Computed values

crystal	symmetry	case	method	remark	result	lab value
BaUSi₂O₈	Cmcm	-	DFT (r2SCAN)	-	average Bader volume per Ba atom 25.8 Å3; average Bader volume per U atom 15.0 Å3; average Bader volume per Si atom 2.7 Å3; average Bader volume per O atom 16.6 Å3	-
FrK₂AgAu₂Sb₂	C2/m	-	hybrid DFT (HSE06)	-	computed Eg (direct) 1.392 eV; median of the optical transition energies 3.614 eV	-
Cu₂GaAlO₄	P3̄m1	-	hybrid DFT (HSE06)	-	computed min. direct gap 3.90 eV; bandgap calculated with spin–orbit coupling (SOC) 2.88 eV	CuAl0.5Ga0.5O2 (alloy, R-3m): band gap 2.84 eV (optical absorption)
RbYIn2I6	R3	neutral In vacancy (site 2 of 2), 30-atom cell, from the pure elements	DFT (r2SCAN)	-	ΔEf 0.81 eV	-
Y₁₂GaAl₇	I4/mcm	-	DFT (r2SCAN)	-	cell volume per atom 26.4 Å3/atom	-
Ag2HgGeTe4	I-4	at 300 K	r²SCAN+rVV10	-	κL along a in a single 100 nm grain 0.39 W/m-K; lattice contribution to the thermal conductivity along b within one grain of size 100 nm 0.39 W/m-K; lattice contribution to the thermal conductivity along c within one grain of size 100 nm 0.28 W/m-K	-
PrTh3	Pm-3m	-	DFT (r2SCAN)	4f moments left out	net spin moment 0.00 μ_B/atom	-
Cs4CdZnSn2	C2/m	-	PBEsol+D3(BJ)	-	computed Eg (direct) 0.487 eV	-
C₅FeO₅	C2/c	at 1 GPa	HSE06+BSE	-	photon energy of the first optically allowed exciton resonance 2.510 eV	-
BaAuSF	Cmme	N_S, in the growth that favours it most	r²SCAN with HSE06 band edges	-	defect formation energy at the valence band maximum (q = +1) 4.17 eV; defect formation energy at the valence band maximum (q = 0) 3.68 eV; defect formation energy at the valence band maximum (q = -1) 4.96 eV	-
PaOs	Cmcm	-	DFT (r2SCAN)	-	net spin moment 0.00 μ_B/atom	-
MnNi₂Pd₉	P4/mmm	-	DFT (r2SCAN)	-	shortest Ni–Pd bond length 2.69 Å; nearest-neighbour Pd–Pd distance 2.71 Å; shortest Mn–Pd bond length 2.72 Å	-
Zn₂GaAl₆	C2/m	-	DFT (r2SCAN)	-	mean atoms-in-molecules (AIM) charge on Zn -0.46 e; mean atoms-in-molecules (AIM) charge on Ga -0.76 e; mean atoms-in-molecules (AIM) charge on Al 0.28 e	-
Sr2CaWO6	P21/c	Ca vacancy	r²SCAN with HSE06 band edges	-	(−/2−) level relative to the valence band maximum 1.38 eV; (−/2−) level's depth below the conduction band minimum 3.25 eV	-
Mg₂PdAgAu₄	P4/mmm	-	DFT (r2SCAN)	-	DOS at EF with SOC 0.30 per eV per atom	-
chalcopyrite MgSiP₂	I4̄2d	-	DFT (r2SCAN)	-	bulk modulus B0 79 GPa	-